First-principles data

Crystal; Symmetry; Case; measured; Method; Remark; Result
W2Ru3Ni; Cm; +2.4% biaxial strain in (100), no Poisson relaxation; -; PET-MAD-S 1.6 (machine-learned potential); -; "ΔE vs. the undeformed cell 27.30 meV per atom; mean in-plane stress (negative in compression) 12.63 GPa"
WSi2(101)/Zn2SnO4(100) [spinel (110)]; -; -; -; r²SCAN+rVV10; this method failed a lab check: work of separation; interface separation energy 2.20 J/m^2
TlAg2RhF8; P2/m; -; -; r2SCAN; -; "average QTAIM charge of Tl 1.84 e; average QTAIM charge of Ag 0.86 e; average QTAIM charge of Rh 1.68 e; average QTAIM charge of F -0.66 e"
Ti3Au; Cmcm; -; Ti3Au (Pm-3m): volume 17.83 Å³/atom (diffraction); optPBE-vdW; -; V/N 17.1 Å3/atom
Cu3NbSe2S2; Cmm2; electrons in the conduction band; -; r²SCAN+SOC; -; "absolute Seebeck coefficient S(T = 900 K) at doping level N = 1e+18 cm⁻³ -745 uV/K; absolute Seebeck coefficient S(T = 900 K) at doping level N = 1e+19 cm⁻³ -547 uV/K; absolute Seebeck coefficient S(T = 900 K) at doping level N = 1e+20 cm⁻³ -350 uV/K; absolute Seebeck coefficient S(T = 900 K) at doping level N = 1e+21 cm⁻³ -158 uV/K"
Cd4BeS5; I-4; sulfur antisite on the cadmium site, growth conditions giving the lowest defect formation energy; -; r²SCAN with HSE06 band edges; further charges may be stable; "ΔEf(q = +3) with the Fermi energy at the VBM 1.06 eV; ΔEf(q = +2) with the Fermi energy at the VBM 0.88 eV; ΔEf(q = +1) with the Fermi energy at the VBM 1.10 eV; ΔEf(q = 0) with the Fermi energy at the VBM 1.80 eV; ΔEf(q = -1) with the Fermi energy at the VBM 3.80 eV; ΔEf(q = -2) with the Fermi energy at the VBM 5.76 eV"
RbSrBeBr5; C2/c; -; -; HSE06; -; "theoretical direct gap Eg^dir 5.73 eV; theoretical electronic band gap Eg with SOC included 5.63 eV"
SnP2Se6; R3; -; -; r²SCAN+rVV10; -; electron effective mass 0.27 mₑ